Calculated properties

[DFT (r2SCAN)] YAlGeO5 (Pbam): Y 4d electron count per atom (filled states) = 1.1, DOS-weighted average of E − E_VBM over occupied Y 4d states = -2.60 eV, Al 3p electron count per atom (filled states) = 0.6, DOS-weighted average of E − E_VBM over occupied Al 3p states = -3.52 eV, Ge 4s electron count per atom (filled states) = 0.6, DOS-weighted average of E − E_VBM over occupied Ge 4s states = -7.47 eV
[r2SCAN+rVV10] triclinic PuRbSiSe4 (P-1, #2): ΔE_f = -1.34 eV/atom
[hybrid DFT (HSE06)] tetragonal Ta4N3 (I4/mmm, #139), +2.4% [001] uniaxial strain: lowest zone-centre optic mode frequency (negative when imaginary) = 35.87 1/cm
[MS-B86bl] monoclinic IrYO5 (C2/c, #15), point defect S_O (site 1 of 3), 1/20 substitution: DOS within ~0.4 eV of E_F = 0.595 states/eV per atom
[r2SCAN+rVV10] Na(110) (Im-3m)/Ni3Si(110) (Pm-3m): work of separation = 1.69 J/m2, d_min (film–substrate) = 2.75 Å, Φ(film) − Φ(substrate) = -1.52 eV
[DFT (r2SCAN)] cubic Al2CuTc (Fm-3m, #225): volume per atom = 13.3 Å³ per atom
[HISS] (010)-oriented monoclinic SnCdPb3Te5 surface (Cm, #8), 4.5 Å thin film: surface ionisation energy = 5.54 eV
[DFT (r2SCAN)] Cu3Au-type Mn3Ge, dilute Bi impurity (remark: it replaces Ge): solution energy E_sol at solute saturation = 1.31 eV, volume difference relative to the pure host = 16.5 Å³ per solute atom
[r2SCAN+rVV10] MoO3(100) (Pnma)/Mg3Sb2(0001) (P-3m1): work of separation = 1.16 J/m2, d_min (film–substrate) = 1.95 Å
[DFT-LDA] trigonal SnGa2Ni2 (P-3m1, #164), -4.5% biaxial (0001) strain at constant perpendicular cell length: calculated band gap E_g = 0.00 eV
[DFT (r2SCAN)] tetragonal BiAc2HO (I-4m2, #119): bare plasma frequency ω_pl = 0.29 eV, v_F,rms = 1.97 ×10⁵ m/s, lowest Drude plasma frequency = 0.23 eV, maximum Drude plasma frequency = 0.32 eV
[DFT (r2SCAN)] tetragonal Al7ZnBa2 (P-4m2, #115): principal EFG component V_zz at the Ba site = 2.94 ×10²¹ V/m², electric field gradient asymmetry η at the barium nucleus = 0.50, abs(C_Q) for Ba = 16.8 MHz, highest-frequency Ba NQR line = 8.73 MHz, principal EFG component V_zz at the Zn site = -3.87 ×10²¹ V/m², electric field gradient asymmetry η at the zinc nucleus = 0.00
[hybrid DFT (HSE06)] trigonal MoTiSnSe6 (P3m1, #156): calculated band gap E_g = 0.00 eV
[hybrid DFT (HSE06)] cubic GaRe3 (Fm-3m, #225): calculated band gap E_g = 0.00 eV
[r2SCAN+rVV10] TlHg5Br11 (C2/m): distance to the convex hull = 7 meV/atom, cohesive energy = 1.90 eV/atom, mass per unit volume = 6.56 g cm⁻³, energy of formation including the spin-orbit interaction = -0.573 eV/atom
[DFT (r2SCAN)] tetragonal Ga3Ag5 (P-4m2, #115): closest Ag–Ag contact distance = 2.84 Å, nearest-neighbour bond length d(Ag–Ga) = 2.84 Å
[SCAN+rVV10] rhombohedral NiCa4Se6 (R-3c, #167): volume per atom = 23.7 Å³ per atom
[DD-RSH-CAM] monoclinic BaSb2Se4 (P21/c, #14), point defect Ba_Sb, Wyckoff 4e, x = 0.4, y = 0.03, z = 0.59 (remark: further charges may be stable): (+/-) defect level above the top of the valence band = 0.17 eV, (+/-) defect level below the bottom of the conduction band = 1.57 eV
[DFT (PBEsol)] SrCaMo2O8 (P-1), 2 + 2 superlattice: volume per atom = 13.5 Å³ per atom
[DFT (r2SCAN)] 2H-GaS: volume per atom = 22.6 Å³ per atom; vs experimental value: volume = 21.57 Å³/atom (diffraction)
[DFT (r2SCAN)] orthorhombic Al5Pt2Ba (Immm, #71): reflectivity for light of wavelength 450 nm = 48 %, reflectivity for light of wavelength 550 nm = 52 %, reflectivity for light of wavelength 633 nm = 61 %, reflectivity for light of wavelength 650 nm = 61 %
[DFT (r2SCAN)] trigonal VNpBaO6 (P312, #149): Np-site μ_spin magnitude (incl. SOC) = 1.10 μ_B, V-site μ_spin magnitude (incl. SOC) = 0.69 μ_B, net spin magnetic moment including spin–orbit interaction = 1.92 μB per formula unit
[DFT (r2SCAN)] orthorhombic NdLiGeO4 (Pbcn, #60), 300 K: a-axis lattice thermal conductivity of a single 100 nm grain = 3.7 W/m-K, lattice contribution to the thermal conductivity along b within one grain of size 100 nm = 2.8 W/m-K, c-axis κ_ph within one 100 nm crystallite = 3.3 W/m-K
[DFT (r2SCAN)] hexagonal Mn2Si (P63/mmc, #194): shear modulus = 82 GPa, Young's modulus E = 210 GPa